Compound  Space group  System  observed  Method  Remark  Result
SnGeO4  Cmmm  -  -  PBEsol  -  hole conductivity effective mass (directional harmonic mean) 1.339 m₀
NaCuCO₃  P2₁/m, No. 11  gap: HSE06, wavelength: 589, thickness: 500  -  r²SCAN  -  theoretical Kane energy parameter of the lowest vertical band-to-band transition 0.00 eV
CuAu-ordered Ga₂PAs  P4̄m2, No. 115  (001) biaxial strain, ε = -2%  -  LDA  -  mean atomic volume 20.6 Å3/atom
K₃Cu₃NiF₁₂  R3̄m, No. 166  -  -  r²SCAN  -  enthalpy of formation -2.32 eV/atom
CoZnAl2  P4/mmm  -  -  r²SCAN  -  crystal density 5.54 g/cm3; formation energy ΔE_cp relative to the most competing phases 106 meV per atom; atomisation energy per atom 3.57 eV/atom; D(E_F) 0.34 per eV per atom
wurtzite CdSe  P63mc  at 2 GPa  CdSe (P63mc) at ambient pressure: band gap = 1.7 eV (300 K)  GLLB-SC  -  theoretical lowest direct bandgap 1.614 eV
ScNi₂Si₃  I4/mmm, No. 139  -  -  r²SCAN  the magnetic order is undecided  maximum local magnetic moment 0.34 μ_B; magnetisation μ_0M 0.05 T; absolute DOS spin polarization at E_F 4 %; energy of the lowest non-ferromagnetic order relative to the ferromagnetic state 0.0 meV per magnetic atom
AlWO₄  C2/m, No. 12  -  volume = 9.78 Å³/atom (diffraction)  r²SCAN, at 300 K with vibrations  -  r2SCAN volume at room temperature including vibrational effects 9.98 Å3/atom
NaMnF₄  C2/m, No. 12  -  -  r²SCAN+rVV10  -  crystal density 3.37 g/cm3; atomisation energy per atom 4.32 eV/atom
MgZrSi  Pnma, No. 62  -  -  PBEsol  -  crystal density 4.41 g/cm3; D(E_F) 0.35 per eV per atom
wurtsalt ZnZrN₂  -  -  -  r²SCAN  -  crystal density 6.23 g/cm3; formation energy ΔE_cp relative to the most competing phases -57 meV per atom
UMnSbN  P4/nmm, No. 129  -  -  r²SCAN  -  maximum local magnetic moment 3.95 μ_B; magnetisation μ_0M 0.00 T; absolute DOS spin polarization at E_F 0.0 %; energy of the lowest non-ferromagnetic order relative to the ferromagnetic state -129 meV per magnetic atom
Nb2CS MAX phase  P63/mmc  -  -  r²SCAN  -  crystal density 7.15 g/cm3; atomisation energy per atom 6.74 eV/atom; D(E_F) 0.454 per eV per atom
MgFeGe2O6  C2/c  -  -  r²SCAN+U  -  net magnetization 0.00 Bohr magnetons per atom
Tb₂AgZn  P4/mmm, No. 123  -  -  PBEsol, harmonic  -  highest phonon frequency calculated with PBEsol 148 cm-1; GGA-PBEsol frequency of the leading phonon instability (negative, 0 if absent) 0 cm-1; lowest Γ-point optical phonon frequency (PBEsol, negative if imaginary) 77 cm-1; normalized first moment of the Zn partial phonon DOS (PBEsol) 111 cm-1; one-dimensional root mean square displacement of zinc atoms at 298 K (PBEsol) 0.117 Å; one-dimensional root mean square displacement of zinc atoms at 0 K (PBEsol) 0.0511 Å
Ca₃In₂O₆  C2/m, No. 12  -  -  r²SCAN  -  crystal density 4.87 g/cm3; atomisation energy per atom 5.07 eV/atom